Simulation summary

Crystal  Space group  Case  Method  Remark  top zone-centre optical mode [cm^-1]  observed
orthorhombic TiV$_{2}$O$_{6}$  Pmn2$_{1}$  -  r²SCAN+U  without LO-TO splitting  822  -
hexagonal MoN$_{2}$  P-6m2  -3% biaxial strain in the (0001) plane  PBEsol  without LO-TO splitting  1127  -
trigonal InAl$_{2}$NAs$_{2}$  P3m1  -  PBEsol  without LO-TO splitting  671  -
rhombohedral Ba$_{4}$PdO$_{6}$  R-3c  -  r2SCAN  without LO-TO splitting  480  -
cubic Ag$_{2}$Mg$_{2}$F$_{7}$  Fd-3m  -  r2SCAN  has imaginary modes; without LO-TO splitting  521  -
orthorhombic Sc$_{6}$Ru$_{5}$Sn  Immm  -  PBEsol  without LO-TO splitting  303  -
KRhS2  R-3m  -  PET-OMat-S (machine-learned potential)  without LO-TO splitting  309  -
hexagonal Mo$_{3}$Rh$_{2}$Co  P-6m2  at 8 GPa  PET-OMat-S (machine-learned potential)  without LO-TO splitting  263  -
tetragonal Ti$_{2}$Rh  I4/mmm  -  PBEsol  without LO-TO splitting  346  -
tetragonal Tl$_{2}$HgSiSe$_{4}$  I-42m  +3% biaxial strain in the (100) plane, other dimensions held  HSE06  without LO-TO splitting  405  -
rhombohedral Sc(H$_{2}$PO$_{4}$)$_{3}$  R3c  -  r2SCAN  without LO-TO splitting  3494  -
monoclinic MoMn$_{2}$P$_{12}$  C2/c  -  r2SCAN  without LO-TO splitting  530  -
hexagonal Hf$_{2}$GeN  P6$_{3}$/mmc  +2.4% biaxial strain in the (0001) plane, other dimensions held  SevenNet-l3i5 (machine-learned potential)  without LO-TO splitting  387  -
Ti3PtN  Pm-3m  on the lattice of Cr3PtN  HSE06  without LO-TO splitting  952  -
BaB2SiTe6  P1  on the lattice of BaB2SiSe6  HSE06  without LO-TO splitting  656  -
Sn6SiO8  F-43m  -  r2SCAN  without LO-TO splitting  832  -
BaGa6  Cmcm  -  PET-OMAD-S (machine-learned potential)  without LO-TO splitting  198  -
rhombohedral BiFeO3  R3c  +2% biaxial strain in the (10-10) plane, other dimensions held  r2SCAN  without LO-TO splitting  614  unstrained BiFeO3 (rhombohedral R3c): highest zone-centre phonon = 525 cm⁻¹ (bulk sample, E mode, Raman spectroscopy)
SrZrO3  P4/mbm  -  r2SCAN  without LO-TO splitting  771  -
cubic Zr$_{3}$As$_{4}$  I-43d  -  SevenNet-l3i5 (machine-learned potential)  without LO-TO splitting  228  -
Pb2SeTe  Pmm2  -  PBEsol  without LO-TO splitting  87  -
AuIn5Se8  P-42m  -  r²SCAN+rVV10  has imaginary modes; without LO-TO splitting  233  -
cubic MnNi$_{2}$Al  Fm-3m  -  HISS  doubtful; without LO-TO splitting  309  -
monoclinic LaY$_{3}$Sc$_{4}$O$_{12}$  Pm  -  r2SCAN  without LO-TO splitting  667  -
CaAgSeCl  R-3m  -1.5% biaxial strain in the (0001) plane  MACE-MPA-0+D3(BJ) (machine-learned potential)  without LO-TO splitting  268  -
hexagonal MgLi$_{5}$  P-62m  -  SevenNet-0 (machine-learned potential)  without LO-TO splitting  223  -
monoclinic RbEr(SeO$_{3}$)Cl$_{2}$  P2$_{1}$/c  -  r2SCAN  without LO-TO splitting  868  -
hexagonal LaZrNi$_{4}$Ga$_{2}$  P-6m2  -  PBEsol  without LO-TO splitting  245  -
RbCd2BO3Br2  R32  -  LDA  without LO-TO splitting  1252  -
tetragonal Ba$_{2}$YNbO$_{6}$  I4/m  -  r2SCAN  without LO-TO splitting  795  Ba2YNbO6 (Fm-3m): highest zone-centre phonon = 806 cm⁻¹ (powder, Raman)
K4ZnSb2  R-3m  +1% biaxial strain in the (10-10) plane  HSE06  without LO-TO splitting  274  -
K2GeF2Cl4  I4/mmm  -  r2SCAN  without LO-TO splitting  621  -